Computed values

When gold indium oxide (AuIn₃O₆) in P-1 is calculated with r2SCAN, the Bader volume averaged over Au sites is 16.3 Å^3, the Bader volume averaged over In sites is 11.7 Å^3 and the Bader volume averaged over O sites is 12.0 Å^3.

When Rb2HOCl in P21/m is calculated with HSE06+BSE, the Eb (lowest direct exciton) is 1.230 eV, the energy of the first bright exciton is 4.026 eV and the 589 nm refractive index with excitonic contributions included is 1.689.

We ran HSE06 on gallium chromium oxide (GaCrO₃) in R3c and found that its computed band gap is 4.43 eV.

We ran r2SCAN+rVV10 on HgSb2 in I41/amd and found that its D(EF) is 0.35 per eV per atom.

When SrEu(CN₂)Br₂ in Cm is calculated with r2SCAN, the strontium electric field gradient (Vzz) is 2.29 ×10²¹ V/m², the Sr-site field-gradient asymmetry parameter is 0.89, the magnitude of CQ(Sr) is 16.9 MHz, the highest Sr NQR frequency is 2.62 MHz, the europium electric field gradient (Vzz) is 5.94 ×10²¹ V/m² and the Eu-site field-gradient asymmetry parameter is 0.62.

When calcium yttrium tin oxide (CaY₂SnO₆) in R3 ((10-10) biaxial strain, ε = +4.5%) is calculated with r2SCAN+rVV10, the volume per atom is 14.5 A^3/atom.

When Heusler Co₂FeSn in Fm-3m is calculated with r2SCAN, the optical dielectric constant (real part, 633 nm) is -7.2 and the dielectric loss factor ε″ at 633 nm wavelength is 30.

When strontium dicarbide (SrC₂) in P-1 (initial symmetry P-1, configuration 2) is calculated with MACE-MPA-0+D3(BJ) (machine-learned potential), the volume per atom is 18.5 A^3/atom. When SrC2 (I4/mmm) is measured, the volume is 19.09 Å³/atom (diffraction).

When a sheet of Hf4SnS10 in C2/m (2 layers) is calculated with HSE06+D3, the energy of cleavage is 0.25 J/m².

We ran PBEsol on a neutral Hg vacancy in HgGeTe in P3m1 (27-atom cell) and found that its average DOS within approximately ±0.4 eV of the Fermi level is 0.250 states/eV per atom.

We ran r2SCAN on AgCrTaS4 in Imma and found that its plasma frequency is 2.47 eV, its RMS Fermi velocity is 3.57 ×10⁵ m/s, its ρ0λ product is 30.7 ×10⁻¹⁶ Ω m², its minimum plasma energy ħω_p is 1.88 eV, its largest principal plasma frequency is 3.22 eV and its ρλ product along the best axis is 20.2 ×10⁻¹⁶ Ω m².

We ran HSE06 on thorium triselenide (ThSe₃) in P2₁/m and found that its computed band gap energy Eg of the free-standing monolayer is 2.33 eV.

We ran PBEsol on NaIBr in Cm and found that its D_calc is 3.783 g/cm^3, its average nearest-neighbor distance ⟨dNN⟩ is 2.877 Å, its a is 17.65 Å, its unit-cell edge length b is 5.419 Å, its unit-cell parameter c is 10.22 Å and its conventional unit cell angle β is 124.3 °.

When Rb₂WO₂F₄ in C2/m is calculated with r2SCAN, the average Rb Bader charge is 0.91 e, the average W Bader charge is 3.24 e, the average O Bader charge is -1.11 e and the average F Bader charge is -0.71 e.

We ran r2SCAN on Zr2IrIn in P4/mmm and found that its Zr spin moment magnitude (with SOC) is 0.21 Bohr magnetons.

When monoclinic lead orthophosphate is calculated with r2SCAN+rVV10, the rms displacement of O along the a axis at 298 K is 0.115 Å, the rms displacement u_rms of O along [010] at T = 298 K is 0.135 Å and the √⟨u_c²⟩ of O at 298 K is 0.138 Å.

We ran r2SCAN on strontium gallium tantalate (Sr₂GaTaO₆) in C2/m (at T = 300 K) and found that its cubic-to-harmonic force ratio in percent at classical thermal displacements is 13, its percentage of the inverse lifetime of heat-carrying phonons due to four-phonon collisions is 16 and its off-diagonal contribution to lattice thermal conductivity in percent is 12.

We ran r2SCAN on Mg2Si2As3P in C2 and found that its high-frequency dielectric constant is 8.46, its ionic dielectric constant is 2.21, its refractive index is 2.91, its refractive index anisotropy (Δn) is 0.070, its electronic zero-frequency reflectivity R(0) is 0.238 and its electronic polarizability is 30.9 Å³ per formula unit.

When titanium niobium carbide (TiNbC) in P-3m1 (4/4 SL) is calculated with HSE06, the volume per atom is 13.5 A^3/atom.

We ran r2SCAN+SOC on AgGe₂As₃ in Cc (remark: The undoped crystal's own electrons and holes change the coefficient by 10 μV/K or more up to 10²⁰ per cm³ at 300 K, up to 10²⁰ at 600 K and up to 10²¹ at 900 K, and the second set's often at heavier doping and lower temperature too. Those values, of which some even have their sign reversed, hang on the overlap, and on giving electrons and holes the same relaxation time. r2SCAN can close a real gap. HSE06 gives these bands no gap) and found that its S (undoped, τ ∝ 1/DOS, 300 K) is -29 μV/K, its S (undoped, τ ∝ 1/DOS, 600 K) is -34 μV/K and its S (undoped, τ ∝ 1/DOS, 900 K) is -36 μV/K.

We ran r2SCAN+U on Ba3Bi2MnO9 in P-3m1 and found that its computed energy gap including spin-orbit interaction is 0.00 eV.

We ran r2SCAN on Ca₂Zn₅Al₃ intermetallic in P-4m2 and found that its enthalpy of formation is -0.25 eV atom⁻¹.

When HfTaMn in I4mm is calculated with r2SCAN, the absorptive part of the interband relative permittivity at 0.5 eV is 53, the absorptive part of the interband relative permittivity at 0.75 eV is 34, the absorptive part of the interband relative permittivity at 1 eV is 16, the absorptive part of the interband relative permittivity at 1.25 eV is 15, the absorptive part of the interband relative permittivity at 1.5 eV is 21 and the absorptive part of the interband relative permittivity at 2 eV is 27.

When TaPd₂ intermetallic in Cmcm ((001) biaxial strain, ε = +0.8%) is calculated with PBEsol, the a is 8.426 Å, the unit-cell edge length b is 4.768 Å, the unit-cell parameter c is 4.670 Å, the D_calc is 13.94 g/cm^3, the average nearest-neighbor distance ⟨dNN⟩ is 2.700 Å and the smallest first-neighbour distance of tantalum is 2.700 Å.

When Te_{As} in Ba₃Si₂As₄ in C2/c (Wyckoff position 8f (0.24, 0.43, 0.25), at the chemical potential limit most favorable to the defect) is calculated with r2SCAN+rVV10 with HSE06 band edges, the formation energy with the Fermi level at midgap is 0.86 eV.

When WHBr₆ in P-1 is calculated with r2SCAN+U+rVV10, the convex hull distance ΔE_hull is 23 meV per atom and the D_calc is 5.06 g/cm^3.

When CrBiO3 in Pm-3m is calculated with r2SCAN+rVV10 (remark: not the ground state), the computed band gap is 0.00 eV. In experiments on CrBiO3 (C2/c), the band gap is 2.7 eV (approximate value).

When ZrZnCoAl intermetallic in F-43m is calculated with HISS (remark: without LO-TO splitting), the highest-frequency Γ mode without LO–TO splitting is 283 cm^-1.

We ran r2SCAN on Ba6PtO5 in C2/m and found that its C44 is 28.8 GPa, its C55 is 34.3 GPa, its C66 is 22.1 GPa, its C15 is -3.6 GPa, its C25 is 2.1 GPa and its C35 is -0.9 GPa.

When La₆Zn₅Al intermetallic in Cmmm is calculated with r2SCAN, the plasma frequency is 3.37 eV, the RMS Fermi velocity is 3.37 ×10⁵ m/s, the ρ0λ product is 16.5 ×10⁻¹⁶ Ω m², the minimum plasma energy ħω_p is 3.34 eV, the largest principal plasma frequency is 3.40 eV and the ρλ product along the best axis is 15.6 ×10⁻¹⁶ Ω m².

When glassy (SiO₂)₀.₈(SrO)₀.₁₄₇(Al₂O₃)₀.₀₂₆(B₂O₃)₀.₀₂₆ is calculated with r2SCAN+rVV10 (remark: a learned potential made the glass), the harmonic vibrational heat capacity per unit mass at 500 K is 0.864 J/(g K) and the harmonic vibrational heat capacity per unit mass at 600 K is 0.918 J/(g K).

When radium chromium fluoride (RaCrF₄) in I4/mcm is calculated with HSE06, the highest Cr on-site moment magnitude within atom-centered spheres is 3.05 Bohr magnetons.